Task: estimate the r2SCAN result for Fe2Co6Al17Ge3 (space group Amm2).
Answer: energy of formation -0.30 eV/atom

Q: What does r2SCAN give for Fe8Si (iron silicide) (space group I4/mmm)?
A: The energy of formation is -0.04 eV/atom.

Task: estimate the OFR2 result for zirconium monosulfide (space group P-62m).
Answer: energy of formation -1.53 eV/atom

Task: estimate the r2SCAN result for YAg (space group Pm-3m).
Answer: energy of formation -0.32 eV/atom
In the lab, it shows a formation enthalpy of -0.278 eV/atom.

Q: What does r2SCAN+rVV10 give for Zr6BI12 (space group R-3)?
A: The energy of formation is -1.13 eV/atom.

Task: estimate the PBEsol+D3 result for intermetallic LaCdGa2Al4 (space group P4/mmm).
Answer: energy of formation -0.22 eV/atom

Task: estimate the r2SCAN+SOC result for intermetallic Cu3Ir4Ga2 (space group P-3m1).
Answer: energy of formation -0.09 eV/atom

Task: estimate the r2SCAN result for intermetallic Zr3TiZn2 (space group P4/mmm).
Answer: energy of formation -0.20 eV/atom

Task: estimate the r2SCAN result for VW2Si6 (vanadium tungsten silicide) (space group I4/mmm).
Answer: energy of formation -0.35 eV/atom

Task: estimate the r2SCAN-L result for NaGaSe2 (space group I-42d).
Answer: energy of formation -0.96 eV/atom

Task: estimate the r2SCAN result for intermetallic CePd5Al2 (space group I4/mmm).
Answer: energy of formation -0.89 eV/atom

Task: estimate the HSE06+D3 result for arsenic selenide (space group P2_1/c).
Answer: energy of formation -0.12 eV/atom
Experimentally, it has a formation enthalpy of -86.11 kJ/mol (powder, 298.15 K, fluorine combustion calorimetry).

Task: estimate the r2SCAN result for Nd5AgTe4 (space group I4/m).
Answer: energy of formation -1.40 eV/atom

Q: What does r2SCAN give for Ag2PuF6 (silver plutonium fluoride) (space group Immm)?
A: The energy of formation is -2.70 eV/atom.

Task: estimate the r2SCAN result for intermetallic Sr2Ir2Al3 (space group C2/m).
Answer: energy of formation -0.69 eV/atom

Q: What does r2SCAN+SOC give for La2AgSi (lanthanum silver silicide) (space group Pmmm)?
A: The energy of formation is -0.46 eV/atom.